Calculations on Ba3BiAs (barium bismuth arsenide) in #148 with HSE06 hybrid DFT yield a computed Eg of 1.0 eV.
Calculations on Na5LiS6 in Amm2 (-0.75% biaxial strain in the (001) plane) with HSE06@PBE yield a computed Eg of 1.7 eV.
Calculations on ReAlSi (rhenium aluminum silicide) in #44 with HSE06 hybrid DFT yield a computed Eg of 0.9 eV.
Calculations on Cs2BaSnF6 (cesium barium tin fluoride) in #146 with DD-r²SCANH with spin-orbit coupling yield a computed Eg of 7.4 eV.
With DFT (PBEsol), we obtain for CaIrSb (calcium iridium antimonide) in #216 a computed Eg of 0.0 eV.
With HSE06 hybrid DFT, we obtain for half-Heusler HfPtSn a computed Eg of 1.2 eV.
With HSE06@PBE, we obtain for MgO (magnesium oxide) in #225 (external pressure of 3 GPa) a computed Eg of 6.7 eV. When MgO (Fm-3m) at ambient pressure is measured, the band gap is 7.7 eV (direct, optical).
With DD-r²SCANH with spin-orbit coupling, we obtain for HgBrCl in #62 a computed Eg of 4.4 eV.
Calculations on LaYO3 (lanthanum yttrium oxide) in #187 with GW (G0W0@PBE) yield a computed Eg of 3.2 eV.
Calculations on AlZrC2 in R-3m with DFT (PBEsol) yield a computed Eg of 0.0 eV.
With r2SCAN meta-GGA, we obtain for Li3Tl5Ag2O10 (lithium thallium silver oxide) in #12 a computed Eg of 0.0 eV.
With HSE06 hybrid DFT, we obtain for La2Si2O7 (lanthanum disilicate) in #12 a computed Eg of 6.2 eV.
With DD-r²SCANH with spin-orbit coupling, we obtain for BiTaO4 (bismuth tantalate) in #2 a computed Eg of 4.3 eV. Experiment gives BiTaO4 (P-1) a band gap of 2.77 eV (powder, UV-visible diffuse reflectance).
Calculations on KBaPo3 in #63 with r²SCAN+rVV10 yield a computed Eg of 0.0 eV.